Calculated properties

| Formula | Space group | System | Theory | Remark | Result | experiment |
|---|---|---|---|---|---|---|
| cubic PtSeS | F-43m, No. 216 | - | HSE06 hybrid DFT | - | magnetic moment 0.00 Bohr magnetons per atom | - |
| Fm-3m HoAs(100)/P63/mcm Sc5Si3(0001) interface | - | - | r2SCAN+rVV10 | - | interfacial work of separation 1.48 J/m^2; closest atomic contact across the interface 2.56 Å; Φ(HoAs) − Φ(Sc5Si3) -0.23 eV | - |
| orthorhombic Y6PtZn5 | Cmmm, No. 65 | - | r2SCAN meta-GGA | - | plasma energy ħω_p 3.19 eV; r.m.s. Fermi speed 3.52 ×10⁵ m/s; bulk resistivity × electron mean free path 18.3 ×10⁻¹⁶ Ω m²; smallest principal plasma frequency 2.84 eV; largest principal plasma frequency 3.70 eV; product of bulk resistivity and mean free path (ρ0λ) along the optimal axis 14.2 ×10⁻¹⁶ Ω m² | - |
| Fm-3m Pt(110)/P42/mnm Bi2MgO6(110) interface | - | - | r2SCAN+rVV10 | - | closest atomic contact across the interface 1.95 Å; dipole-induced potential shift at the interface -1.40 eV | - |
| tetragonal Ac3O4I | P4/mmm, No. 123 | - | r2SCAN meta-GGA | - | absolute value of the nuclear quadrupole coupling constant of iodine 42.7 MHz; highest zero-field quadrupole resonance frequency of the I nuclei 12.8 MHz | - |
| trigonal Be4AlO4N | P3m1, No. 156 | - | r2SCAN meta-GGA | - | K0 228 GPa | - |
| Pm-3m MgAg(110) on P63/mmc MoSe2(0001) | - | - | r2SCAN+rVV10 with HSE06 band edges | this method failed a lab check: a barrier's change between two metals on one substrate | n-type barrier height 0.44 eV; p-type barrier height 0.96 eV | - |
| tetragonal Pd2InO4 | I41/a, No. 88 | - | r2SCAN meta-GGA | - | density of states at the Fermi level 0.19 per eV per atom | - |
| C6H12N2O4Pd | P-1 | - | r2SCAN+rVV10 | - | average atomic basin volume of nitrogen from Bader analysis 11.1 Å^3; average atomic basin volume of hydrogen from Bader analysis 5.0 Å^3; average atomic basin volume of palladium from Bader analysis 17.7 Å^3; average atomic basin volume of carbon from Bader analysis 7.0 Å^3; average atomic basin volume of oxygen from Bader analysis 15.6 Å^3 | - |
| tetragonal Pb3HgS4 | P4/mmm, No. 123 | - | HSE06 hybrid DFT | - | stiffness matrix element C33 128.6 GPa; stiffness matrix element C44 18.78 GPa; Hill-averaged Poisson ratio 0.281; polycrystalline longitudinal sound velocity 3.439 km/s; aggregate shear-wave velocity VS 1.900 km/s; θD from the mean sound velocity 214.5 K | - |
| orthorhombic Ba2Au4Ge5 | Fmmm, No. 69 | - | r2SCAN meta-GGA | - | dNN(Au–Ge) 2.57 Å; dNN(Ba–Au) 3.51 Å | - |
| Y2B4C | Immm | - | r2SCAN meta-GGA | - | N_4d(EF) of Y in states/(eV·Y atom) 0.38; N_2p(EF) of B in states/(eV·B atom) 0.14; N_2p(EF) of C in states/(eV·C atom) 0.15 | - |
| La2PtCuZn4 | Amm2 | - | r2SCAN meta-GGA | - | bare Drude plasma energy 3.42 eV; minimum Drude plasma frequency over polarization directions 2.89 eV; energy of the lowest-lying plasmon 12.58 eV; quasi-static Q_LSPR (−ε1/ε2) at 633 nm 0.08; solar absorptance αs (opaque) 39 %; daylight transmission at 10 nm thickness 20 % | - |
| Zr5Ni3 | P4/mmm | - | EAM (force field) | - | stiffness matrix element C44 71.56 GPa; Hill-averaged Poisson ratio 0.327; polycrystalline longitudinal sound velocity 4.893 km/s; aggregate shear-wave velocity VS 2.479 km/s; θD from the mean sound velocity 318.9 K | - |
| monoclinic VTe2 | C2/m, No. 12 | (001) slab, outermost layer Te, subsurface V | r2SCAN+rVV10 | - | sphere-integrated magnetic moment of the topmost vanadium atoms 1.55 Bohr magnetons | - |
| rhombohedral Cd2PaVO6 | R3, No. 146 | - | r2SCAN meta-GGA | - | ⟨μ_spin(V)⟩ including induced moments 2 Bohr magnetons | - |
| rock-salt AgCl | - | (311) slab, outermost layer a half-occupied layer of Ag, subsurface Cl | r2SCAN meta-GGA | - | directionally averaged tensile surface stress 0.0 N/m | - |
| triclinic C11H7Cl3N2O | P-1, No. 2 | - | r2SCAN+rVV10 | - | effective mass of holes in the a direction 1.8 m0 | - |
| tetragonal Pd5PtSn2 | I4/mmm, No. 139 | - | DFT (PBEsol) | - | polycrystalline longitudinal sound velocity 4.702 km/s; aggregate shear-wave velocity VS 2.348 km/s; θD from the mean sound velocity 313.0 K | - |
| δ-CsPbI3 | Pnma | - | HSEsol | - | volume per atom 44.1 A^3/atom | volume = 44.39 Å³/atom (293 K, diffraction) |
| monoclinic Rb4ThMo4O16 | C2/c, No. 15 | Rb antisite on the Th site, at the chemical potential limit most favorable to the defect | r2SCAN with HSE06 band edges | - | midgap formation energy 3.34 eV | - |
| B2 NiMn | - | +1% biaxial (001) strain at constant perpendicular cell length | HSE06 hybrid DFT | - | calculated VBM–CBM gap 0.00 eV | unstrained NiMn (L1_0, P4/mmm): band gap = 0 eV (a metal, no gap) |
| orthorhombic MgMnVO4 | C2221, No. 20 | - | r2SCAN+U | - | electron effective mass m* 11.00 m0 | - |
| NiCrF6 | R-3 | on the lattice of NiMoF6 | r2SCAN meta-GGA | - | lowest optical-branch frequency at the BZ center (negative for an imaginary mode) 109.7 cm^-1 | - |